| Crystal | Symmetry | System | Method | Volume [Å³/atom] | experiment |
|---|---|---|---|---|---|
| ScRhF₆ | R3̄ | - | DFT-r2SCAN | 13 | - |
| BeZn₃Te₄ | P4̄m2 | (100)-plane biaxial strain: -2.4% | DFT-PBEsol | 26 | - |
| MgSe | I-43m | - | LAK | 33 | - |
| TaS₂I₂ | P1̄ | - | r2SCAN+rVV10 | 29 | - |
| Hf₃Si | I4/mmm | - | SevenNet-0 (machine-learned potential) | 20 | - |
| Sc₅Mg₂Ni₂Cu | P4/mbm | - | DFT-r2SCAN | 19 | - |
| La₆UO₁₂ | R3̄ | (0001)-plane biaxial strain: +1% | DFT-r2SCAN | 17 | unstrained La6UO12 (R-3): volume 16.62 Å³/atom (diffraction) |
| TaTe₂Br₂ | C2/m | - | r2SCAN+rVV10 | 29 | - |